Calculated properties

1. Y3Mg8 in R-3m: r2SCAN nearest neighbours (Mg–Mg) 3.07 Å, nearest neighbours (Y–Mg) 3.13 Å
2. SrRhGa in P4/nmm: PBEsol elastic constant C33 40.87 GPa, elastic constant C44 23.48 GPa, Poisson's ratio (Hill average) 0.218, longitudinal speed of sound in a polycrystal 3.569 km/s, transverse speed of sound in a polycrystal 2.143 km/s, elastic Debye temperature 247.4 K
3. BaZn3GeN4 in #8: r2SCAN shear modulus 67 GPa, Young's modulus 171 GPa
4. RuPd3 in Pm-3m: PET-OMat-S (machine-learned potential) lowest optical phonon at the zone centre (negative if imaginary) 141.9 cm⁻¹
5. sodium thallium indium chloride (NaTlIn2Cl4) in #10: r2SCAN+rVV10 nearest neighbours (Na–Cl) 2.87 Å, nearest neighbours (In–Cl) 3.08 Å, nearest neighbours (Tl–Cl) 3.10 Å
6. Ti2Se3 in R-3m, +1% uniaxial strain along [11-20]: HISS calculated band gap 0.00 eV
7. thallium scandium chloride (TlScCl4) in #13: r2SCAN+rVV10 electron density of states mass 5.5 m_e, effective density of conduction states at 300 K 3.3e+20 per cm³, distance to the next conduction band 0.00 eV, hole mass 1.3 m_e, hole density of states mass 1.8 m_e, effective density of valence states at 300 K 5.8e+19 per cm³
8. Pnma IrGe(001) on Pca21 ZrO2(100): r2SCAN+rVV10 (remark: this method failed a lab check: work of separation) work of separation 1.07 J/m²
9. a-Zr23Si8.7Hf1.7O66.7: r2SCAN+rVV10 (remark: a learned potential made the glass) harmonic heat capacity (100 K) 0.183 J/(g K), harmonic heat capacity (150 K) 0.287 J/(g K), harmonic heat capacity (200 K) 0.370 J/(g K), harmonic heat capacity (250 K) 0.433 J/(g K), harmonic heat capacity (300 K) 0.480 J/(g K), harmonic heat capacity (400 K) 0.544 J/(g K)
10. intermetallic TaWIr6 in #123: LDA density of states within about 0.2 eV of the Fermi level 0.418 states/eV per atom
11. MgAlAsSe in #160: DD-r2SCANH with spin-orbit coupling calculated band gap 3.09 eV
12. 3C-SiC (100) covered by TiSb2: r2SCAN with HSE06 band edges (remark: this method failed its lab check) electron barrier 0.50 eV, hole barrier 1.72 eV
13. LaRh (010) deposited on KMgF3 (100), lattice match 2: r2SCAN+rVV10 (remark: this method failed a lab check: work of separation) work of separation 0.563 J/m²
14. potassium copper oxide (KCu3O2) in #3: PBEsol volume 15.4 Å³/atom
15. intermetallic LiIrPt2 in #65: r2SCAN plasma frequency 7.38 eV, rms Fermi velocity 7.63 ×10⁵ m/s, resistivity times mean free path 7.27 ×10⁻¹⁶ Ω m², lowest plasma frequency 6.52 eV, highest plasma frequency 8.57 eV, resistivity times mean free path along best axis 5.68 ×10⁻¹⁶ Ω m²
16. magnesium molybdenum selenide (MgMo2Se4) in #227: HSE06 (remark: not the ground state) calculated band gap 1.09 eV
17. Sn3GeS4 in #6, at 600 K: r2SCAN+rVV10 frequency below which heat is carried in 100 nm grains (50%) 49 cm-1, frequency below which heat is carried in 100 nm grains (90%) 114 cm-1
18. potassium tin iridium chloride (K3SnIrCl8) in #31: r2SCAN+rVV10 volume 26.4 Å³/atom
19. β-In0.25Ga1.75O3–β-Ga2O3 heterointerface, coherently strained to (010)-oriented β-Ga2O3: a dielectric-dependent hybrid + SOC (remark: this method failed a lab check: barrier for holes) hole barrier from the first layer into the second -0.0427 eV
20. NiCuIn4 in P4/mmm, on the lattice of NiAuIn4: PBEsol (remark: without LO-TO splitting) highest zone-center phonon 168 cm-1
21. intermetallic NiAl in #12: r2SCAN absorption of a small sphere in water (400 to 700 nm) 16 μm²/μm³, absorption of a small sphere in water (700 to 1350 nm) 7.2 μm²/μm³
22. CaCuScTe2Se in #63: HSE06 + SOC undoped conductivity over relaxation time (a, 600 K) 0.0014 ×10¹⁸ per Ω m s, undoped conductivity over relaxation time (a, 900 K) 0.041 ×10¹⁸ per Ω m s, undoped conductivity over relaxation time (b, 600 K) 0.00072 ×10¹⁸ per Ω m s, undoped conductivity over relaxation time (b, 900 K) 0.021 ×10¹⁸ per Ω m s, undoped conductivity over relaxation time (c, 600 K) 0.00054 ×10¹⁸ per Ω m s, undoped conductivity over relaxation time (c, 900 K) 0.014 ×10¹⁸ per Ω m s
23. intermetallic Mn3Pd12In in #123: r2SCAN resistivity times mean free path along worst axis 13.2 ×10⁻¹⁶ Ω m², spin polarisation of current 25 %
24. barium strontium manganese selenide (BaSrMnSe3) in #62: r2SCAN+rVV10 rms displacement at 298 K (Ba, a) 0.104 Å, rms displacement at 298 K (Ba, b) 0.091 Å, rms displacement at 298 K (Ba, c) 0.110 Å, rms displacement at 298 K (Sr, a) 0.135 Å, rms displacement at 298 K (Sr, b) 0.105 Å, rms displacement at 298 K (Sr, c) 0.101 Å
25. MgGaAlTe2Se2 in #1: r2SCAN and r2SCAN+rVV10 electronic permittivity 6.33, ionic permittivity 2.64, refractive index 2.52, birefringence 0.097, reflectance below the gap 0.186, electronic polarisability 30.5 Å³ per formula unit
26. GeBiTe3 in #11: r2SCAN+rVV10 formation energy -0.11 eV/atom
27. A15 V3Pt, at 6 GPa: vdW-DF-cx density of states within about 0.2 eV of the Fermi level 1.420 states/eV per atom
28. Ca2LaBiO6 in R-3: r2SCAN r2SCAN gap without the coupling 2.88 eV
29. monoclinic V2O3: r2SCANh band gap by r2SCANh 1.43 eV, excess of the least direct gap over the band gap by r2SCANh 0.10 eV [experimental value: band gap = 0.6 eV (at an unstated temperature)]
30. intermetallic Sc2MnFe3(02-21) slab in #166: r2SCAN surface energy 1.89 J/m2
31. hafnium titanium nitride (HfTi3N4) in #65, (110) surface, a half layer of Ti termination above 2 N: r2SCAN work function 3.70 eV
32. YBiO4 in P21/c: r2SCAN gap slope with pressure 21.9 meV/GPa, calculated gap slope with log volume -2.67 eV, calculated least direct gap slope with log volume -2.07 eV, hydrostatic bulk modulus 122 GPa